DFT results

## LiYS2 (R-3m)
PET-OMAD-S (machine-learned potential) results
entropy at 298.15 K: 114.28 J/(mol K)

## Al2Li3 (#166)
DFT-PBEsol results
wavenumber of the lowest-lying optical phonon at the Brillouin zone centre (negative if imaginary): 210.1 cm-1
isotropically averaged linear thermal expansion coefficient (TEC) at room temperature: 23.80 10⁻⁶/K
CTE perpendicular to c at room temperature: 20.84 10⁻⁶/K
linear thermal expansion coefficient parallel to the c axis at room temperature: 29.71 10⁻⁶/K
Gruneisen gamma at room temperature: 1.248
C_p at room temperature: 110.70 J/(mol K)

## CuLi2As (#194)
DFT-PBEsol results
wavenumber of the lowest-lying optical phonon at the Brillouin zone centre (negative if imaginary): 59.92 cm-1
isotropically averaged linear thermal expansion coefficient (TEC) at room temperature: 16.96 10⁻⁶/K
Gruneisen gamma at room temperature: 1.082
C_p at room temperature: 90.12 J/(mol K)
entropy at 298.15 K: 110.40 J/(mol K)

## potassium iodide (KI) (#225)
PET-OMAD-S (machine-learned potential) results
isotropically averaged linear thermal expansion coefficient (TEC) at room temperature: 38.99 10⁻⁶/K
Gruneisen gamma at room temperature: 1.454
C_p at room temperature: 51.86 J/(mol K)
entropy at 298.15 K: 109.86 J/(mol K)
expt.: linear thermal expansion coefficient 43 10⁻⁶/K (313 K), Grüneisen parameter 1.63 (298.15 K, thermodynamic), heat capacity 13.16 cal/(mol K) (298 K), standard entropy 106.32 J/(mol K) (298.15 K)

## thallium indium sulfide-II (TlInS2)
DFT-PBEsol results
wavenumber of the lowest-lying optical phonon at the Brillouin zone centre (negative if imaginary): 46.06 cm-1
isotropically averaged linear thermal expansion coefficient (TEC) at room temperature: 18.05 10⁻⁶/K
CTE perpendicular to c at room temperature: 9.452 10⁻⁶/K
linear thermal expansion coefficient parallel to the c axis at room temperature: 35.25 10⁻⁶/K
Gruneisen gamma at room temperature: 1.776
C_p at room temperature: 97.76 J/(mol K)

## ordered Cd0.5Hg0.5S0.5Se0.5 (#156)
PET-OMAD-S (machine-learned potential) results
entropy at 298.15 K: 88.04 J/(mol K)

## NaZnAs (P4/nmm)
PET-OMAD-S (machine-learned potential) results
wavenumber of the lowest-lying optical phonon at the Brillouin zone centre (negative if imaginary): 74.30 cm-1
isotropically averaged linear thermal expansion coefficient (TEC) at room temperature: 27.75 10⁻⁶/K
CTE perpendicular to c at room temperature: 31.90 10⁻⁶/K
linear thermal expansion coefficient parallel to the c axis at room temperature: 19.47 10⁻⁶/K
Gruneisen gamma at room temperature: 1.648
C_p at room temperature: 74.88 J/(mol K)

## cubic perovskite caesium calcium fluoride (CsCaF3) (#221)
r2SCAN, harmonic results
ω_upper/ω_lower of the lowest phonon gap (r2SCAN, 1 if none): 1.07
r2SCAN zero-point vibrational energy: 35.6 meV per atom
S_vib(298 K, r2SCAN): 164.5 J/(mol K)